crystal  symmetry  theory  remark  E_form [eV per atom]  experiment
CsF6PbTl  P312, No. 149  r²SCAN  -  -2.40  -
ClS2ScSr  C2/m, No. 12  GGA-PBEsol  -  -2.03  -
Ga2NbV5  Pbam, No. 55  r²SCAN  -  -0.20  -
otavite (CCdO3)  -  revTPSS  -  -1.32  formation enthalpy = -750.6 kJ/mol (otavite, 298 K)
AgI4LiNa2  Pmn2_1, No. 31  r2SCAN+rVV10  -  -1.07  -
Co2Ge2Tb  I4/mmm, No. 139  r²SCAN  -  -0.57  -
ScYZn  P4/nmm, No. 129  r2SCAN+rVV10  -  -0.25  -
NiHfON  P21/m  r²SCAN  -  -1.49  -
K2CoO3  P21/m  r²SCAN  -  -1.48  -
NbS6VZr  P3m1, No. 156  r2SCAN+rVV10  doubtful: it includes the strain energy of another functional's geometry  -1.33  -
Au2CuKS2  C2/m, No. 12  r2SCAN+rVV10  -  -0.50  -
ferroelectric LiO3Ta  -  HSE06  -  -2.80  formation enthalpy = -2.9418 eV/atom (hexagonal, 298 K)
CrCsO7V2  P2/c, No. 13  HSE06  -  -2.38  -
CrF5Li2O  Cm, No. 8  r²SCAN  -  -2.76  -
CeF7Fr3  Cm, No. 8  r2SCAN+U  -  -3.45  -
GaGePSe  P3m1, No. 156  RPA@r2SCAN  -  -0.35  -
S3SbSc4  Pmm2, No. 25  GGA-PBEsol  -  -1.65  -
Mn4TaTi3  Fmmm, No. 69  r²SCAN  -  -0.09  -
FePd2PtNi4  Pmmm  PET-OMat-S (machine-learned potential)  -  -0.05  -
Co2Mg4NiRhSb4  I222, No. 23  PET-OMat-S (machine-learned potential)  -  -0.33  -
AcAs4Cs2LaLi4  C2/m, No. 12  LDA  doubtful: it includes the strain energy of another functional's geometry  -0.92  -
BFe2O12P3  P6_3/m, No. 176  rev-vdW-DF2  -  -2.05  -
In4Sb2SeSn  I-42m, No. 121  r2SCAN+rVV10  -  -0.24  -
orthorhombic GeRh  -  r2SCAN0  -  -0.79  formation enthalpy = -113.8 kJ/mol, or -0.5897 eV/atom (direct synthesis calorimetry)